First-principles data

At the HSE06 level, LiPbCl3 (Pnma) shows a theoretical minimum direct band gap of 4.78 eV and a bandgap calculated with spin–orbit coupling (SOC) of 4.11 eV.
According to r²SCAN, HfFeSn (P-62m) has a net magnetic moment μ of 0.00 μB/atom.
At the HISS level, the (100) surface of SrPd2InSi (P4/nmm) (6.5 Å film) shows a work function Φ of 3.72 eV.
At the r²SCAN+U level, Pb2CrF7 (P21/c) shows a mean atoms-in-molecules (AIM) basin volume for Pb of 20.8 Å3, a mean atoms-in-molecules (AIM) basin volume for Cr of 7.5 Å3 and a mean atoms-in-molecules (AIM) basin volume for F of 13.8 Å3.
According to r²SCAN+rVV10, C2H3K2O5P (P21/c) has a Vzz(P) of 4.08 ×10²¹ V/m² and a phosphorus electric field gradient (EFG) asymmetry parameter of 0.82.
According to r²SCAN, an YB2/ZnO(000-1) Schottky contact has a specific interface energy γi of -4.22 J/m^2.
According to r²SCAN, Hf3Rh2Pt (P4/mmm) has a ρ_calc of 14.74 g/cm^3, an average nearest-neighbour interatomic distance of 2.829 Å, a unit cell dimension a of 3.265 Å and an average Hf-site bond length (8 nearest neighbors) of 2.837 Å.
At the r²SCAN+rVV10 shifted to the HSE06 gap level, Ba2Zn2As3 (C2/m) shows a theoretical E_onset − Eg of 0.48 eV, a direct absorption edge (α = 10 μm⁻¹) of 1.61 eV, a direct contribution to the absorption coefficient at 589 nm of 15 per μm and a theoretical maximum power conversion efficiency of a 0.5 μm thick solar cell from direct absorption of 13.7 %.
At the r²SCAN with spin–orbit coupling level, cobalt phosphosulfide (Pmn21) shows a valence-band spin splitting of 13 meV and a spin splitting ΔCB of 0.00 meV.
According to HSE06, ZrMoZn4 (F-43m) (-0.5% biaxial strain in the (111) plane) has a lowest zone-centre optic mode frequency (negative when imaginary) of 95.35 cm-1.
According to r²SCAN with HSE06 band edges, As on S's site in AgPS (Pnma) has a (+1/0) charge transition level above the VBM of 0.11 eV, a (+1/0) charge transition level below the CBM of 0.78 eV, a (0/−1) charge transition level above the VBM of 0.75 eV and a (0/−1) charge transition level below the CBM of 0.14 eV.
According to r²SCAN, K2Pt(CN)4I2 (P21/c) has an elastic modulus c46 of -0.9 GPa.
According to r²SCAN, V4MoPt5 (P4/mmm) has an elastic modulus c11 of 482 GPa, an elastic modulus c12 of 11.6 GPa, an elastic modulus c13 of 132 GPa, an elastic modulus c33 of 398 GPa, an elastic modulus c44 of 161 GPa and an elastic modulus c66 of 64.1 GPa.
According to r²SCAN+rVV10, TiTeO3F2 (P21/m) has a hole mass 3° off the a-axis of 2.6 m0, a hole effective mass along [010] of 3.9 m0 and a m* of holes at 3° from the normal to (001) of 13 m0.
According to PBEsol+DMFT at 600 K with a fixed double counting, paramagnetic, TiAl3C3 (P63/mmc) has a gap in the paramagnetic DMFT spectral function of 0.0 eV, a DMFT mass enhancement 1/Z of 1.20, a DMFT-calculated electronic heat capacity coefficient per f.u. of 4.1 mJ/(mol K²), an instantaneous local moment (DFT+DMFT) of 1.554 Bohr magnetons and a long-time local moment from DMFT of 0.16 Bohr magnetons.
At the the study of adsorption in HSE06 (starting from r²SCAN's structures) level, the (101) surface of Y4CN (Imma) shows a hybrid-DFT (HSE06) adsorption energy for *H of -1.37 eV.
At the r²SCAN level, Y3TaO7 (P1) shows a theoretical minimum direct band gap of 4.05 eV and a bandgap calculated with spin–orbit coupling (SOC) of 3.90 eV.
According to r²SCAN, Cu2AuGa (P4/mmm) has a real permittivity ε′ at 633 nm of -12 and an imaginary part of the dielectric function at 633 nm of 14.
At the HSE06 level, Mn substituting for Ru (Mn(Ru)) in Na4RuH6 (R-3c) (1 in 4) (remark: doubtful: it includes the strain energy of another functional's geometry) shows a substitution energy of 2.77 eV.
At the PBEsol level, K2AcBiS4 (P2/m) (remark: doubtful) shows a direction-averaged hole mass mh (harmonic mean) of 1.133 m0.
At the HSE06 level, Ag3PS4 (Pmn21) (+2.25% shear strain between [001] and [010]) shows a theoretical smallest valence-to-conduction band gap at the same k-point of 2.284 eV, an E_strain of 0.436 meV/atom and a shear stress of 0.283 GPa. When unstrained Ag3PS4 (Pmn21) is measured, the band gap is 2.43 eV (powder, diffuse reflectance).
At the r²SCAN with spin–orbit coupling level, conduction electrons in pentafluorophenylsilver (Cmcm) shows a maximum PF/τ at 300 K of 24 ×10¹⁰ W/(m K² s), a maximum PF/τ at 600 K of 37 ×10¹⁰ W/(m K² s) and a maximum PF/τ at 900 K of 45 ×10¹⁰ W/(m K² s).
According to r²SCAN+rVV10, BiInCl6 (C2) has a valence-band density-of-states effective mass of 6.2 m0, a valence band effective density of states Nv at 300 K of 3.8e+20 cm⁻³ and an energy separation between the two highest valence bands of 0.52 eV.
At the HSE06 level, a slab model of the (101) surface of WSi (about 11 Å thick, with Al for the outermost Si) shows a theoretical band gap of 0.00 eV.
At the HSE06 level, silicon disulfide (P-31c) shows a theoretical band gap of 2.28 eV.
According to HSE06, the vacancy-Sb pair (Vac(Ge)–Sb(Ge)) in rutile germania (P42/mnm) (remark: the host may rearrange around Sb_Ge–v_Ge(+1)) has a total spin moment for q = +1 of 0 Bohr magnetons.
At the r²SCAN+rVV10 level, RuV2O7 (Fmmm) shows a formation energy from the elements of -1.98 eV atom⁻¹.
According to r²SCAN, MnInAlS4 (I-4) has an elastic modulus c16 of 3.1 GPa.
According to r²SCAN, ε-Ag3Sn (Pmmn) (at 300 K) (remark: metallic, and in good metals electrons carry most of the heat; the lattice part leaves out scattering by electrons, so may be too high) has a Wiedemann–Franz estimate of κe at T = 300 K of 76 W/m·K, a lattice heat conductivity of 1.1 W/m·K, an isotopically pure lattice thermal conductivity of 1.1 W/m·K, a polycrystalline lattice thermal conductivity (100 nm grain size) of 0.99 W/m·K, a phonon thermal diffusivity of 0.52 mm²/s, a heat capacity at constant volume (Cv) of 2.16 MJ/(m³ K) and a heat-capacity-weighted anharmonic phonon linewidth as a percentage of frequency of 7.1.
At the PBEsol level, YZr2Cu (P4mm) shows a lowest zone-centre optic mode frequency (negative when imaginary) of 98.87 cm-1, a phonon-limited basal-plane resistivity at 300 K of 84.02 μΩ·cm, a phonon-limited resistivity along the c axis at 300 K of 140.2 μΩ·cm, a λ of 1.739 and an average distance an electron travels between collisions at 300 K of 2.036 nm.
According to r²SCAN, Ca2IrGe2 (P4/mbm) has a DOS at EF of 0.31 per eV per atom.
At the r²SCAN with spin–orbit coupling level, In3GaO6 (Cmc21) shows a r2SCAN Eg w/ SOC of 1.32 eV.